Computed values

crystal & symmetry & case & functional & remark & result & measured \\
\hline
Cu2ZnSiTeS3 & Cm & P_Si center & HSE06 & - & (+1/0) charge transition level above the VBM 1.02 eV; (+1/0) charge transition level below the CBM 0.82 eV; (0/-1) charge transition level above the VBM 1.10 eV; (0/-1) charge transition level below the CBM 0.75 eV & - \\
triclinic BiTaO4 & - & P_i center & r2SCAN, against HSE06's band edges & - & donor ionisation energy (E_C − E_D) 1.21 eV; depth ΔE of the deepest defect level from the closer of E_c and E_v 1.27 eV & - \\
Au2Br3Cl & P-1 & - & r2SCAN+rVV10 & - & E_above_hull 46 meV atom⁻¹; cohesive energy per atom 2.40 eV per atom; mass density 6.77 g/cm³; formation energy with SOC -0.169 eV per atom & - \\
AsSeI & P21/c & - & r2SCAN+rVV10 & - & mean force-constant self-term for As 120 N/m; mean force-constant self-term for Se 116 N/m; mean force-constant self-term for I 50 N/m & - \\
Y2Ag7 & Cmcm & - & r2SCAN & - & E_f -0.2 eV per atom & - \\
lead zirconium fluoride (PbZrF6) & Fm-3m & - & HSE06 & - & mass density 3.807 g/cm³; mean nearest-neighbor separation 2.071 Å; unit cell dimension a 8.961 Å; average distance from the Pb site to its 6 nearest neighbors 2.466 Å & PbZrF6 (Cmme): density 5.9 g/cm³ \\
gadolinium ruthenium oxide (GdRuO4) & C2/c & - & r2SCAN+rVV10 & - & largest atomic magnetic moment 6.84 μB; spontaneous magnetization 0.00 T; energy change from FM to the most stable non-FM ordering -26 meV per magnetic atom & - \\
rhombohedral Y2C(0001)/tetragonal InGaSb2(112) [zincblende (110)] stack & - & - & r2SCAN+rVV10 & this method failed a lab check: work of separation & ideal work of separation 2.08 J m-2 & - \\
lanthanum gallium chloride (La3Ga4Cl) & I4/mcm & - & r2SCAN & - & maximum ρλ over the transport axes 38.4 ×10⁻¹⁶ Ω m² & - \\
CdHe2HfF6 & Fm-3m & - & r2SCAN & - & min. optical phonon freq. at Γ (imag. as negative) 38.72 cm⁻¹; mean electronic dielectric constant ε_∞ 2.047; polarization-averaged long-wavelength refractive index 1.431; birefringence (n_e − n_o) 0.000 & - \\
BeZnSn2As4 & I-4 & Ti on Sn's site & r2SCAN, against HSE06's band edges & - & acceptor charge transition level referenced to the VBM 0.80 eV; depth ΔE of the deepest defect level from the closer of E_c and E_v 0.35 eV & - \\
Pd-Ag-Cu compound Pd3AgCu2 & P-3m1 & - & HSE06 & - & theoretical VBM–CBM gap 0.0 eV & - \\
copper hafnium selenide (Cu2HfSe3) & P2_1/m & two-dimensional (2D) nanosheet, 2 monolayers & HSE06+D3(BJ) & - & theoretical VBM–CBM gap 1.2 eV & - \\
T′-La2CuO4 & I4/mmm & +2% biaxial strain in the (001) plane & PET-OMAD-S (machine-learned potential) & - & mean atomic volume 15 Å³/atom & unstrained La2CuO4 (Cmce): volume 13.63 Å³/atom (diffraction) \\
Sn4O5F6 & C2/m & - & r2SCAN+rVV10 & - & mass density 5.93 g/cm³; formation energy ΔE_cp relative to the most competing phases 51 meV atom⁻¹; cohesive energy per atom 4.49 eV per atom & - \\
CrPd6Zn & Pmmm & Au substituting for Pd (next to 2 Cr, 8 Pd and 2 Zn), 1 in 24 & r2SCAN & - & electronic DOS in a window of about ±0.4 eV centered on the Fermi energy 0.889 states/eV per atom; total spin moment m_s of the cell 0.002 μB; highest spin magnetic moment among all atomic sites 3.478 μB & - \\
NiFe(BO3)2 & R-3 & - & HSE06 & - & theoretical energy gap for one spin direction 3.42 eV & - \\
TlCu(BF4)2 & R-3 & - & r2SCAN & - & electron effective mass for density of states calculations 0.73 m_0; N_c at 300 K 1.6e+19 cm⁻³; ΔE to next CB 2.06 eV; energy separation ΔE to the next valence band 0.00 eV & - \\
B3 AlSb & - & -3% strain along [111], no Poisson relaxation & revPBE0 & - & theoretical lowest direct bandgap 2.936 eV & unstrained AlSb (zincblende, F-43m): smallest direct gap 2.22 eV (298 K, electroreflectance) \\
Ba2GeSe2S2 & P2_1/m & - & r2SCAN+rVV10 & - & electron effective mass for density of states calculations 0.81 m_0; N_c at 300 K 1.8e+19 cm⁻³; ΔE to next CB 0.26 eV; effective mass of holes 0.54 m_0; hole density-of-states effective mass 2.1 m_0; effective density of states at the valence band edge at 300 K 7.6e+19 cm⁻³ & - \\
Cs2SiO2(OH)2 & C2/c & - & HSE06 & - & theoretical VBM–CBM gap 5.5 eV & - \\
MgCd3S4 & P-43m & S on Cd's site, in the growth that favours it most & r2SCAN+rVV10 with HSE06 band edges & - & defect formation energy at mid-gap 2.23 eV & - \\
platinum gallium germanide (Pt3Ga3Ge4) & Im-3m & - & r2SCAN & - & mean atomic volume 17 Å³/atom & - \\
Sr-La compound SrLa7 & Fm-3m & - & r2SCAN & - & n(La 5d) per atom summed over filled states 2.4; E_F-referenced center of mass of the occupied La 5d partial DOS -0.81 eV; n(La 4f) per atom summed over filled states 0.1; E_F-referenced center of mass of the occupied La 4f partial DOS -0.53 eV & - \\
ZnBeGe2N4 & I-4 & at a temperature of 600 K & r2SCAN & - & lattice thermal conductivity along the a axis 19 W m-1 K-1; b-direction phonon thermal conductivity k_ph 19 W m-1 K-1; lattice part of the thermal conductivity along c 23 W m-1 K-1 & - \\
PtB & P-3m1 & - & PBEsol with spin–orbit coupling & - & ħω_max 85 meV & - \\
K4PdP2S8 & P-1 & conduction electrons & HSE06 with spin–orbit coupling & - & 600 K Seebeck coefficient when doped to 1e+18 carriers per cubic centimeter -694 μV K⁻¹; 600 K Seebeck coefficient when doped to 1e+19 carriers per cubic centimeter -496 μV K⁻¹; 600 K Seebeck coefficient when doped to 1e+20 carriers per cubic centimeter -297 μV K⁻¹; 600 K Seebeck coefficient when doped to 1e+21 carriers per cubic centimeter -94 μV K⁻¹ & - \\
Ga4AsN3 & P-43m & - & r2SCAN & - & mean atomic volume 14 Å³/atom & - \\
Cs3CrSe2S2 & Fmm2 & - & r2SCAN+rVV10 & - & E_f -1.1 eV per atom & - \\
maldonite (Au2Bi) & - & spin polarisation off & r2SCAN & - & mass density 15.49 g/cm³; cohesive energy per atom 3.02 eV per atom; density of states at the Fermi level 0.211 per eV per atom & Au2Bi (maldonite, Fd-3m): density 15.891 g/cm³ (X-ray density) \\
a-ZrO2 covered by crystalline MoNbC2, with 4.5 O/nm² at the interface & - & - & r2SCAN & a learned potential made the glass; this method failed its lab check & effective workfunction Φ_eff 3.914 eV & - \\
Nb5Cu4Si4 & I4/m & - & r2SCAN & - & 11 component of the elastic stiffness tensor in Voigt notation 310 GPa; 12 component of the elastic stiffness tensor in Voigt notation 142 GPa; 13 component of the elastic stiffness tensor in Voigt notation 134 GPa; 33 component of the elastic stiffness tensor in Voigt notation 305 GPa; 44 component of the elastic stiffness tensor in Voigt notation 133 GPa; 66 component of the elastic stiffness tensor in Voigt notation 113 GPa & - \\